Computed values

CrAu6In (P4/mmm), no spin / r²SCAN / lattice constant a 4.309 Å / lattice constant c 7.521 Å / density 16.04 g/cm³ / mean distance to the nearest neighbour 2.825 Å
ZnRh2Se4 (Fd-3m) / r²SCAN + SOC (remark: The undoped crystal's own electrons and holes change the coefficient by 10 μV/K or more up to 10¹⁹ per cm³ at 600 K and up to 10²⁰ at 900 K, and the second set's often at heavier doping and lower temperature too. Those values, of which some even have their sign reversed, hang on the gap, and on giving electrons and holes the same relaxation time. r2SCAN usually makes a gap too narrow. HSE06 gives these bands a gap of 1.17 eV) / undoped conductivity over relaxation time (300 K) 9.8e-05 ×10¹⁸ per Ω m s / undoped conductivity over relaxation time (600 K) 0.081 ×10¹⁸ per Ω m s / undoped conductivity over relaxation time (900 K) 0.87 ×10¹⁸ per Ω m s
FeRh3Pt12 (P4/mmm) / r²SCAN / site moments (Fe) 3.55 μB
Y2Ni5Si3 (Ibam) / r²SCAN / mean Bader charge (Y) 1.76 e / mean Bader charge (Ni) -0.69 e / mean Bader charge (Si) -0.03 e
lanthanum bismuth oxide (La₃BiO₆) (R3̄) / HSE06 / theoretical least direct gap 3.97 eV
Y2Si2O7 (P21/m) / GW (G0W0 from r²SCAN) / theoretical least direct gap 7.56 eV / quasiparticle weight at valence top 0.79 / quasiparticle weight at conduction bottom 0.86 / theoretical band gap with spin-orbit coupling 7.56 eV / theoretical least direct gap with spin-orbit coupling 7.56 eV
6H-SrMnO₃ (P6₃/mmc) / r²SCAN+U / gap slope with pressure 23.0 meV/GPa / theoretical gap slope with log volume -3.59 eV / theoretical least direct gap slope with log volume -3.59 eV / log moment slope with log volume 0.43 / hydrostatic bulk modulus 156 GPa [expt.: bulk modulus 143.7 GPa (6-layer polytype, powder, synchrotron XRD in diamond anvil cell)]
CsNa2BN2 (I4/mmm) / HSE06 / theoretical least direct gap 3.74 eV / theoretical band gap with spin-orbit coupling 3.57 eV